First-principles data

## rocksalt lithium fluoride, -1% (111) biaxial strain
GW (G₀W₀@LDA) results
computed energy band gap: 14.21 eV
lab value: unstrained LiF (NaCl structure, Fm-3m): band gap = 13.6 eV

## shandite-type Ni₃Sn₂S₂
LDA+SOC results
computed energy band gap: 0.00 eV
lab value: band gap = 0 eV (metallic, no gap)

## Y₃O₄Br [Cmcm, no. 63]
DD-r2SCANH with spin-orbit coupling results
computed energy band gap: 7.02 eV

## NaScSe2 [Fd-3m]
DD-r2SCANH with spin-orbit coupling results
computed energy band gap: 2.33 eV

## LiCuS [Cmme]
DFT-HSE06 results
computed energy band gap: 2.25 eV
lab value: LiCuS (phase not stated): optical gap = 2.0 eV (indirect transition assumed, sputtered film, optical transmission and reflection)

## α-NaFeO2-type KBiSe₂
DFT-HSE06 results
computed energy band gap: 1.75 eV
lab value: band gap = 1.09 eV (powder, diffuse reflectance)

## ReO3-type scandium(III) fluoride
MS2 results
computed energy band gap: 6.85 eV

## ordered Ga₀.₅Al₀.₅N [P3m1, no. 156]
HSE06@PBE results
computed energy band gap: 4.20 eV

## CaLaO(BO₃) [Pnma, no. 62]
DFT-HSE06 results
computed energy band gap: 5.49 eV

## barium metatitanate [Amm2, no. 38], -2% (001) biaxial strain
GW (G₀W₀@PBE) results
computed energy band gap: 3.95 eV
lab value: BaTiO3 (P4mm): band gap = 3.2 eV (undoped)

## Ge₂Si [I4₁/amd, no. 141], (001) in-plane biaxial strain of +3%, no out-of-plane cell relaxation
DFT-PBE results
remark: doubtful: the gap is so narrow that the bands may be crossed or inverted
computed energy band gap: 0.08 eV

## Cs₂(OH)I [P2₁/m, no. 11]
r2SCAN+rVV10 results
computed energy band gap: 3.96 eV